Simulation summary

[r²SCAN] CsF3 (Pa-3): formation energy = -1.55 eV per atom
[r2SCAN+rVV10] TaC (P63/mmc): mass per unit volume = 13.76 g cm⁻³, cohesive energy Ec = 8.39 eV per atom, Fermi-level density of states = 0.34 per eV per atom [expt.: TaC (Fm-3m): cohesive energy 391 kcal/mol; TaC (cubic, Fm-3m): density 14.5 g/cm³ (293 K)]
[VASP (PBEsol with hybrid band edges)] tantalum-doped WSe2 with a dopant concentration of 10^20.7 cm⁻³, grown at 1000 °C and anion share 0.85: log10 p (cm^-3) = 20.70, acceptor transition level relative to the VBM = 0.158 eV, chemical potential excess over saturation = 0.119 eV
[PBE] Sr2BiTaO6 (Pmm2), at 8 GPa: computed lowest direct bandgap = 1.954 eV
[PBEsol] Li4ClF3 (Pm-3m): θD from elastic constants = 596.0 K
[vdW-DF] rock-salt MgO: computed energy gap = 4.39 eV [expt.: band gap 7.8 eV]
[r²SCAN] Sc5Al3O12 (Ia-3d): net magnetic moment μ = 0.00 μB per atom
[r²SCAN] TiRh5Ir4 (R-3m): formation energy with respect to competing phases = 6 meV/atom, Fermi-level density of states = 0.74 per eV per atom
[r2SCAN+rVV10] Pd2PtSe2Br2 (Immm): mean atomic volume = 23.6 Å^3/atom
[r²SCAN] Sr4ScAl3O10 (Pnc2): mean atomic volume = 13.1 Å^3/atom
[r2SCAN+rVV10] PbZnF6 (R-3): formation energy = -2.32 eV per atom
[HSE06] Mg4HgO5 (R-3m): computed smallest direct gap = 3.21 eV